Calculated properties

According to r²SCAN+rVV10, RbSb2S4 (space group No. 2) has a m_e* of 0.55 m₀.
According to HSE06, Sb in place of Ge or Si at the interface of NiSi0.5Ge0.5(010) on Si0.5Ge0.5(001) (1.62×10¹⁴ per cm²) (remark: an idealized interface; the same calculation in r2SCAN failed its lab check) has a ΔΦ_Bn (doped − undoped) of -0.23 eV.
According to PET-OMat-S (machine-learned potential), TiIrCuAl5 (space group No. 156) has a formation energy per atom of -0.44 eV/atom.
According to r2SCAN, wurtzite GaAs (space group No. 186) (300 K) has a lattice component of thermal conductivity (κ_l) of 38 W/m-K, a phonon thermal conductivity of the isotopically pure crystal of 39 W/m-K, a lattice thermal conductivity at a crystallite size of 100 nm of 15 W/m-K, a phonon thermal diffusivity of 22 mm²/s, a ρc_v of 1.69 MJ/(m³ K) and a specific-heat-weighted anharmonic phonon linewidth in percent of frequency of 0.48. As measured, GaAs (F-43m) has a thermal conductivity of 0.46 W/(cm K), or 46 W/(m K) (high resistivity).
According to PBEsol, Ti2Cu3Ru (space group No. 65) has an incompressibility of 169 GPa.
At the r2SCAN level, Sr2MgCu3Sb4 (space group P-4m2) shows a DOS at E_F with SOC of 0.09 per eV per atom.
According to HSE06+D3, Ti2SeS2 (space group No. 12) has a formation energy per atom of -1.55 eV/atom.
At the r2SCAN level, V3AlC2 (space group P63/mmc) shows a C11 of 431 GPa, a C12 of 89.9 GPa, a C13 of 116 GPa, a C33 of 389 GPa and a C44 of 168 GPa.
At the r2SCAN level, TaW7 (space group No. 229) shows a DOS(E_F) of 0.36 per eV per atom.
According to PBEsol+DMFT, InPdF3 (space group No. 221) has a long-time d-shell moment in the paramagnet (maximum over sites) of 1.822 μ_B and an instantaneous d-shell moment (maximum over sites) of 1.867 μ_B.
At the r2SCAN level, CuAg3Au4 (space group No. 139) shows a DOS at E_F with SOC of 0.26 per eV per atom.
At the PBEsol level, YScPdPt (space group Amm2) shows a ν_VRH of 0.360, a longitudinal wave speed c_L in a polycrystal of 4.120 km/s, a transverse sound velocity v_t of the polycrystalline aggregate of 1.925 km/s and an elastic-constant Debye temperature T_D of 238.2 K.
At the HSE06 level, In2Ga3O6N (space group No. 186) shows a calculated E_g^dir of 2.43 eV and a calculated SOC-corrected band gap of 2.42 eV.
At the HSE06 level, Rb2PoCl6 (space group Fm-3m) shows a calculated electronic band gap of 3.94 eV.
At the MACE-MPA-0 (machine-learned potential) level, Pb4STe3 (space group R3m) shows a second-order elastic constant C44 of 21.40 GPa, a ν_VRH of 0.262, a longitudinal wave speed c_L in a polycrystal of 2.473 km/s, a transverse sound velocity v_t of the polycrystalline aggregate of 1.405 km/s and an elastic-constant Debye temperature T_D of 142.1 K.
According to r²SCAN+rVV10, C8H21NO4S (space group No. 2) has a C45 of 0.5 GPa, a C46 of -0.3 GPa and a C56 of -0.2 GPa.
At the r2SCAN level, IrSn2 (space group No. 225) shows a F_vib including zero-point energy at 50 K of 22 meV atom⁻¹, a F_vib including zero-point energy at 100 K of 16 meV atom⁻¹, a F_vib including zero-point energy at 200 K of -9 meV atom⁻¹, a F_vib including zero-point energy at 298 K of -45 meV atom⁻¹, a F_vib including zero-point energy at 600 K of -202 meV atom⁻¹ and a F_vib including zero-point energy at 1000 K of -469 meV atom⁻¹.
According to HSE06, a chemically disordered alloy of ZnxMg1−xGeAs2 (x = 0.5) (space group No. 122) has a calculated electronic band gap of 1.22 eV.
At the r2SCAN level, Ti6N (space group No. 162) shows an interband contribution to ε_2 at 0.5 eV of 53, an interband contribution to ε_2 at 0.75 eV of 49, an interband contribution to ε_2 at 1 eV of 37, an interband contribution to ε_2 at 1.25 eV of 32, an interband contribution to ε_2 at 1.5 eV of 29 and an interband contribution to ε_2 at 2 eV of 25.
At the r²SCAN+rVV10 level, P63/mmc Er(0001) on P2/c InTaO4(010) (remark: this method failed a lab check: work of separation) shows a work of separation per unit area of 3.18 J/m².
At the r2SCAN level, Na3In2GaO6 (space group No. 162) shows a volume per atom of 11.9 Å^3/atom.
At the strained cells' levels (r²SCAN, without spin-orbit coupling) level, anorpiment (As2S3) (space group No. 2) shows a hole deformation potential of 1.2 eV.
At the r²SCAN+rVV10 level, P63/mmc Lu(0001) on R-3c Al2O3(01-12), fit 2 shows a d_min (film–substrate) of 2.14 angstrom and a dipole potential step across the interface of 0.530 eV.
At the r2SCAN level, ScTiCoRh (space group No. 99) shows an interband contribution to ε_2 at 0.5 eV of 53, an interband contribution to ε_2 at 0.75 eV of 37, an interband contribution to ε_2 at 1 eV of 29, an interband contribution to ε_2 at 1.25 eV of 27, an interband contribution to ε_2 at 1.5 eV of 19 and an interband contribution to ε_2 at 2 eV of 17.
According to HSE06, Ba(O2)3 (space group No. 15) has a calculated E_g^dir of 1.29 eV.
According to r²SCAN+U, La2U2O7 (space group Fd-3m) has a magnetization of 0.26 T.
At the r2SCAN level, SrZr(BO3)2 (space group No. 148) shows a density of 4.02 g cm⁻³ and a cohesive energy of 6.86 eV/atom.
At the r2SCAN level, HfNiPd (space group Amm2) shows a 450 nm reflectance of 46 %, a 550 nm reflectance of 49 %, a 633 nm reflectance of 52 % and a 650 nm reflectance of 52 %.
According to r2SCAN, Rb2Be2Si2O7 (space group No. 34) has a C11 of 152 GPa, a C12 of 38.4 GPa, a C13 of 22.2 GPa, a C22 of 55.8 GPa, a C23 of 35.3 GPa and a C33 of 139 GPa.
According to HSE06+SOC, conduction-band electrons in ZnIn2SeS3 (space group No. 1) has an absolute Seebeck coefficient S(T = 900 K) at doping level N = 1e+18 cm⁻³ of -439 μV/K, an absolute Seebeck coefficient S(T = 900 K) at doping level N = 1e+19 cm⁻³ of -247 μV/K and an absolute Seebeck coefficient S(T = 900 K) at doping level N = 1e+20 cm⁻³ of -93 μV/K.
At the rev-vdW-DF2 level, Pd3Pb (space group No. 221) shows a formation energy per atom of -0.28 eV/atom. Experiment gives Pd3Pb (Pm-3m) a formation enthalpy of -118 kJ/mol (by direct synthesis calorimetry).
According to HSE06, a Se monovacancy (VSe) in ordered Mg0.5Hg0.5Se (space group No. 156) (Wyck. 1a, frac. coords. 0 0 0.63) has a (2+/0) defect level above the top of the valence band of 0.90 eV and a (2+/0) defect level below the bottom of the conduction band of 0.25 eV.